Calculated properties

Q: What does r2SCAN give for Ta3B2 [P4/mbm, tetragonal]?
A: The largest phonon frequency in the Brillouin zone is 614 1/cm, the DOS-weighted average phonon frequency ωav is 317 1/cm, the Debye temperature from the first moment of the phonon density of states is 609 K, the largest frequency gap in the phonon band structure is 249 1/cm, the ZPVE is 59.0 meV/atom and the isochoric specific heat capacity (298 K) is 0.177 kJ/(kg K).

Task: estimate the r2SCAN result for Ti3Ni20B6 [Fm-3m].
Answer: largest phonon frequency in the Brillouin zone 575 1/cm, DOS-weighted average phonon frequency ωav 280 1/cm, Debye temperature from the first moment of the phonon density of states 536 K, largest frequency gap in the phonon band structure 143 1/cm, ZPVE 52.0 meV/atom and isochoric specific heat capacity (298 K) 0.442 kJ/(kg K)

Q: What does r2SCAN give for CdGa4As4S [R3m, rhombohedral]?
A: The largest phonon frequency in the Brillouin zone is 369 1/cm, the frequency of the highest longitudinal optical (LO) mode at the Γ point is 369 1/cm, the DOS-weighted average phonon frequency ωav is 180 1/cm, the Debye temperature from the first moment of the phonon density of states is 345 K, the largest frequency gap in the phonon band structure is 41 1/cm and the ZPVE is 33.4 meV/atom.

Q: What does r2SCAN give for AgMgF3 [Pnma, orthorhombic]?
A: The largest phonon frequency in the Brillouin zone is 565 1/cm, the frequency of the highest longitudinal optical (LO) mode at the Γ point is 565 1/cm, the DOS-weighted average phonon frequency ωav is 248 1/cm, the Debye temperature from the first moment of the phonon density of states is 476 K, the largest frequency gap in the phonon band structure is 0 1/cm and the ZPVE is 46.1 meV/atom.

Q: What does r²SCAN+rVV10 give for Mg5Te4S [P3m1]?
A: The largest phonon frequency in the Brillouin zone is 389 1/cm, the frequency of the highest longitudinal optical (LO) mode at the Γ point is 389 1/cm, the DOS-weighted average phonon frequency ωav is 173 1/cm, the Debye temperature from the first moment of the phonon density of states is 332 K, the largest frequency gap in the phonon band structure is 35 1/cm and the ZPVE is 32.2 meV/atom.

Task: estimate the r²SCAN+rVV10 result for Sr3TeSe2 [P-3m1, trigonal].
Answer: largest phonon frequency in the Brillouin zone 194 1/cm, frequency of the highest longitudinal optical (LO) mode at the Γ point 194 1/cm, DOS-weighted average phonon frequency ωav 112 1/cm, Debye temperature from the first moment of the phonon density of states 215 K, largest frequency gap in the phonon band structure 0 1/cm and ZPVE 20.9 meV/atom

Task: estimate the r²SCAN+U result for Sr3NiIrO6 [R-3c, rhombohedral] (remark: may be too low, without LO-TO splitting).
Answer: largest phonon frequency in the Brillouin zone 655 1/cm

Q: What does r²SCAN+U give for VMoO2 [Pc] (remark: may be too low, without LO-TO splitting)?
A: The largest phonon frequency in the Brillouin zone is 666 1/cm.

Q: What does r2SCAN give for Ca3MnN4 [Pnma, orthorhombic]?
A: The largest phonon frequency in the Brillouin zone is 848 1/cm.

Task: estimate the r²SCAN+U result for Nb3VO8 [Cm, monoclinic] (remark: has imaginary modes; may be too low, without LO-TO splitting).
Answer: largest phonon frequency in the Brillouin zone 836 1/cm

Task: estimate the r2SCAN result for Y3AgSiS7 [P6_3, hexagonal].
Answer: largest phonon frequency in the Brillouin zone 572 1/cm, frequency of the highest longitudinal optical (LO) mode at the Γ point 572 1/cm, DOS-weighted average phonon frequency ωav 219 1/cm, Debye temperature from the first moment of the phonon density of states 419 K, largest frequency gap in the phonon band structure 93 1/cm and ZPVE 40.6 meV/atom

Task: estimate the r2SCAN result for Ca5N2S2 [C2/m, monoclinic].
Answer: largest phonon frequency in the Brillouin zone 500 1/cm, frequency of the highest longitudinal optical (LO) mode at the Γ point 498 1/cm, DOS-weighted average phonon frequency ωav 237 1/cm, Debye temperature from the first moment of the phonon density of states 455 K, largest frequency gap in the phonon band structure 0 1/cm and ZPVE 44.1 meV/atom

Q: What does r2SCAN give for chromium monosilicide (CrSi) [P2_13, cubic]?
A: The largest phonon frequency in the Brillouin zone is 459 1/cm, the DOS-weighted average phonon frequency ωav is 278 1/cm, the Debye temperature from the first moment of the phonon density of states is 532 K, the largest frequency gap in the phonon band structure is 51 1/cm, the ZPVE is 51.6 meV/atom and the isochoric specific heat capacity (298 K) is 0.532 kJ/(kg K).

Q: What does r2SCAN give for lithium hexatitanate (Li2Ti6O13) [C2/m, monoclinic]?
A: The largest phonon frequency in the Brillouin zone is 970 1/cm, the frequency of the highest longitudinal optical (LO) mode at the Γ point is 970 1/cm, the DOS-weighted average phonon frequency ωav is 395 1/cm, the Debye temperature from the first moment of the phonon density of states is 757 K, the largest frequency gap in the phonon band structure is 0 1/cm and the ZPVE is 73.4 meV/atom.

Q: What does r²SCAN+U give for Co(BF4)F [C2/c, monoclinic]?
A: The largest phonon frequency in the Brillouin zone is 1145 1/cm, the frequency of the highest longitudinal optical (LO) mode at the Γ point is 1145 1/cm, the DOS-weighted average phonon frequency ωav is 407 1/cm, the Debye temperature from the first moment of the phonon density of states is 780 K, the largest frequency gap in the phonon band structure is 224 1/cm and the ZPVE is 75.6 meV/atom.

Q: What does r²SCAN+rVV10 give for BiScTe3 [R3m]?
A: The largest phonon frequency in the Brillouin zone is 243 1/cm, the frequency of the highest longitudinal optical (LO) mode at the Γ point is 243 1/cm, the DOS-weighted average phonon frequency ωav is 108 1/cm, the Debye temperature from the first moment of the phonon density of states is 207 K, the largest frequency gap in the phonon band structure is 11 1/cm and the ZPVE is 20.1 meV/atom.

Task: estimate the r2SCAN result for cobalt sulfoantimonide (CoSbS) [P2_13, cubic].
Answer: largest phonon frequency in the Brillouin zone 355 1/cm, frequency of the highest longitudinal optical (LO) mode at the Γ point 355 1/cm, DOS-weighted average phonon frequency ωav 227 1/cm, Debye temperature from the first moment of the phonon density of states 435 K, largest frequency gap in the phonon band structure 44 1/cm and ZPVE 42.1 meV/atom
Experiment gives CoSbS (orthorhombic Pbca) a Debye temperature of 426 K (single crystal, calorimetric, heat capacity).

Q: What does r2SCAN give for scheelite-type dysprosium orthovanadate?
A: The largest phonon frequency in the Brillouin zone is 921 1/cm, the frequency of the highest longitudinal optical (LO) mode at the Γ point is 920 1/cm, the DOS-weighted average phonon frequency ωav is 386 1/cm, the Debye temperature from the first moment of the phonon density of states is 741 K, the largest frequency gap in the phonon band structure is 223 1/cm and the ZPVE is 71.9 meV/atom.

Task: estimate the r2SCAN result for Hf2ZrNi4As4 [Pm, monoclinic] (remark: may be too low, without LO-TO splitting).
Answer: largest phonon frequency in the Brillouin zone 294 1/cm

Task: estimate the r2SCAN result for Zr2RuPtBi2 [I-42d].
Answer: largest phonon frequency in the Brillouin zone 237 1/cm, frequency of the highest longitudinal optical (LO) mode at the Γ point 230 1/cm, DOS-weighted average phonon frequency ωav 141 1/cm, Debye temperature from the first moment of the phonon density of states 270 K, largest frequency gap in the phonon band structure 9 1/cm and ZPVE 26.2 meV/atom

Q: What does r2SCAN give for Ag3Sn2Ge3P6 [I-43m, cubic]?
A: The largest phonon frequency in the Brillouin zone is 375 1/cm, the frequency of the highest longitudinal optical (LO) mode at the Γ point is 375 1/cm, the DOS-weighted average phonon frequency ωav is 200 1/cm, the Debye temperature from the first moment of the phonon density of states is 384 K, the largest frequency gap in the phonon band structure is 86 1/cm and the ZPVE is 37.2 meV/atom.

Task: estimate the r2SCAN result for ytterbium thioaluminate (YbAl2S4) [Cccm, orthorhombic].
Answer: largest phonon frequency in the Brillouin zone 527 1/cm, DOS-weighted average phonon frequency ωav 248 1/cm, Debye temperature from the first moment of the phonon density of states 476 K, largest frequency gap in the phonon band structure 17 1/cm, ZPVE 46.1 meV/atom and isochoric specific heat capacity (298 K) 0.425 kJ/(kg K)

Task: estimate the r²SCAN+U result for MgFe(CO3)2 [P-1].
Answer: largest phonon frequency in the Brillouin zone 1584 1/cm, frequency of the highest longitudinal optical (LO) mode at the Γ point 1584 1/cm, DOS-weighted average phonon frequency ωav 579 1/cm, Debye temperature from the first moment of the phonon density of states 1111 K, largest frequency gap in the phonon band structure 285 1/cm and ZPVE 107.7 meV/atom

Q: What does r²SCAN+rVV10 give for Pd(SO4)2 [C2/m, monoclinic]?
A: The largest phonon frequency in the Brillouin zone is 1351 1/cm, the frequency of the highest longitudinal optical (LO) mode at the Γ point is 1348 1/cm, the DOS-weighted average phonon frequency ωav is 514 1/cm, the Debye temperature from the first moment of the phonon density of states is 987 K, the largest frequency gap in the phonon band structure is 229 1/cm and the ZPVE is 95.7 meV/atom.

Q: What does r2SCAN give for disodium disilicate (Na2Si2O5) [P2_1/c, monoclinic]?
A: The largest phonon frequency in the Brillouin zone is 1172 1/cm, the frequency of the highest longitudinal optical (LO) mode at the Γ point is 1172 1/cm, the DOS-weighted average phonon frequency ωav is 458 1/cm, the Debye temperature from the first moment of the phonon density of states is 879 K, the largest frequency gap in the phonon band structure is 160 1/cm and the ZPVE is 85.2 meV/atom.

Task: estimate the r2SCAN result for CoZr6Cl15 [Im-3m, cubic].
Answer: largest phonon frequency in the Brillouin zone 345 1/cm, frequency of the highest longitudinal optical (LO) mode at the Γ point 345 1/cm, DOS-weighted average phonon frequency ωav 184 1/cm, Debye temperature from the first moment of the phonon density of states 352 K, largest frequency gap in the phonon band structure 22 1/cm and ZPVE 34.2 meV/atom

Q: What does r2SCAN give for K2Zn(SeO3)2 [R-3m]?
A: The largest phonon frequency in the Brillouin zone is 826 1/cm, the frequency of the highest longitudinal optical (LO) mode at the Γ point is 826 1/cm, the DOS-weighted average phonon frequency ωav is 305 1/cm, the Debye temperature from the first moment of the phonon density of states is 585 K, the largest frequency gap in the phonon band structure is 199 1/cm and the ZPVE is 56.7 meV/atom.

Q: What does r²SCAN+rVV10 give for NiGeSe3 [C2/m]?
A: The largest phonon frequency in the Brillouin zone is 321 1/cm, the DOS-weighted average phonon frequency ωav is 173 1/cm, the Debye temperature from the first moment of the phonon density of states is 332 K, the largest frequency gap in the phonon band structure is 34 1/cm, the ZPVE is 32.2 meV/atom and the isochoric specific heat capacity (298 K) is 0.315 kJ/(kg K).

Q: What does r2SCAN give for GaRuSbO6 [P4_2nm, tetragonal]?
A: The largest phonon frequency in the Brillouin zone is 791 1/cm, the DOS-weighted average phonon frequency ωav is 409 1/cm, the Debye temperature from the first moment of the phonon density of states is 784 K, the largest frequency gap in the phonon band structure is 56 1/cm, the ZPVE is 76.0 meV/atom and the isochoric specific heat capacity (298 K) is 0.414 kJ/(kg K).

Q: What does r²SCAN+U give for GaGeMoO6 [P4_2nm, tetragonal]?
A: The largest phonon frequency in the Brillouin zone is 841 1/cm, the DOS-weighted average phonon frequency ωav is 413 1/cm, the Debye temperature from the first moment of the phonon density of states is 793 K, the largest frequency gap in the phonon band structure is 0 1/cm, the ZPVE is 76.9 meV/atom and the isochoric specific heat capacity (298 K) is 0.480 kJ/(kg K).

Task: estimate the r2SCAN result for rock-salt ZrC [Fm-3m].
Answer: largest phonon frequency in the Brillouin zone 673 1/cm, DOS-weighted average phonon frequency ωav 372 1/cm, Debye temperature from the first moment of the phonon density of states 714 K, largest frequency gap in the phonon band structure 74 1/cm, ZPVE 69.2 meV/atom and isochoric specific heat capacity (298 K) 0.364 kJ/(kg K)
Experimentally, it has a Debye temperature of 649 K (calorimetric, per gram-atom basis, average or preferred value, low-temperature heat capacity).

Q: What does r²SCAN+rVV10 give for Cs2IrOCl5 [Cmcm, orthorhombic]?
A: The largest phonon frequency in the Brillouin zone is 822 1/cm, the frequency of the highest longitudinal optical (LO) mode at the Γ point is 822 1/cm, the DOS-weighted average phonon frequency ωav is 174 1/cm, the Debye temperature from the first moment of the phonon density of states is 334 K, the largest frequency gap in the phonon band structure is 486 1/cm and the ZPVE is 32.4 meV/atom.